DFT results

At the r²SCAN with HSE06 band edges level, S on O's site in Ag2Mo2O7 [P-1] (site 2i at 0.14 0.75 0.84) (remark: further charges may be stable) shows an unpaired electron number in the q = +4 state of 0.00, an unpaired electron number in the q = +3 state of 1, an unpaired electron number in the q = +2 state of 2, an unpaired electron number in the q = +1 state of 1 and an unpaired electron number in the q = 0 state of 0.00.

At the DFT-r2SCAN level, Ni7PdSi8 [P-1] (T = 600 K) (remark: metallic, and in good metals electrons carry most of the heat; the lattice part leaves out scattering by electrons, so may be too high) shows an a-axis lattice thermal conductivity of a single 100 nm grain of 2.7 W/(m·K), a b-axis κph within one 100 nm crystallite of 2.7 W/(m·K) and a c-axis lattice thermal conductivity of a single 100 nm grain of 2.5 W/(m·K).

According to HSE12s, WC-type niobium nitride has a density of states within about 0.4 eV of the Fermi energy of 0.058 states/eV per atom.

According to r²SCAN+U, SmCu3Fe4O12 [Im-3] has a specific heat at constant volume at 298 K of 0.503 J/g·K.

At the r²SCAN+SOC level, the (001) surface of Sc2GeTe4 [P-1] (19.2 Å film) shows an E_vac − E_VBM of 5.0 eV.

At the r²SCAN+SOC level, LiCu2VS3Se [Cm] shows a formation energy from the elements of -0.9 eV atom⁻¹.

According to DFT-r2SCAN, the (001) surface of La5Pd2O12 [C2/m] (ending in La over 2 O) has a work function Φ of 2.9 eV.

At the DFT-r2SCAN level, LaPaS3 [Pnma] shows an occupation n_3p per S atom of 4.5 and a sulfur 3p band centre (filled states only, Fermi level at zero) of -4.13 eV.

At the r²SCAN+SOC level, Heusler NbRu2Al (under uniaxial strain of -0.8% in the [001] direction) shows an average volume per atom of 15 Å³/atom. In the lab, unstrained NbRu2Al (Fm-3m) shows a volume of 14.43 Å³/atom (diffraction).

At the DFT-r2SCAN level, K2S2O6 (potassium dithionate) [P321] shows a G-modulus of 10.0 GPa, a Young's modulus E of 24.6 GPa, a Poisson's ratio ν of 0.23, a volumetric mass density of 2.28 g cm⁻³, a bulk modulus of 15.1 GPa and a universal elastic anisotropy index of 0.30. Experimentally, K2S2O6 (P321) has a density of 2.27 g/cm³ (hexagonal).

At the r²SCAN+SOC level, Ca3Al2N4 [Pnna] shows a r2SCAN band gap with spin-orbit coupling of 3.04 eV.

According to DD-RSH-CAM, an O monovacancy in Sc2TeO6 (scandium tellurate) [P4_2/mnm] (4f position, fractional coordinates 0.29, 0.29, 0) (remark: further charges may be stable) has a transition level ε(+2/+1) measured from the VBM of 2.88 eV, a transition level ε(+2/+1) measured down from the CBM of 3.07 eV, a transition level ε(+1/0) measured from the VBM of 2.99 eV and a donor ionization energy (+1/0) of 2.96 eV.

At the DFT-HSE06 level, SrAcCu2F8 [I-4] shows a maximum absolute site-projected moment within Cu spheres of 0.45 Bohr magnetons.

At the DFT-r2SCAN level, Mg6CuIn [I4/mmm] shows a CIELAB lightness L* of 95, a redness (a*) of 0.00, a b* of 1 and a C* of 1.

At the r²SCAN+rVV10 level, Cs4HTeI [I4mm] shows an occupation n_5p per Cs atom of 6.0, a VBM-referenced center of mass of the occupied Cs 5p partial DOS of -8.76 eV, an occupation n_1s per H atom of 1.7, a VBM-referenced center of mass of the occupied H 1s partial DOS of -0.91 eV, an occupation n_5s per Te atom of 1.8 and a VBM-referenced center of mass of the occupied Te 5s partial DOS of -8.74 eV.

At the DFT-HSE06 level, ordered Cd0.75Zn0.25Se [I-42m] shows a lowest optical phonon frequency at Γ (imaginary shown as negative) of 50.18 cm⁻¹.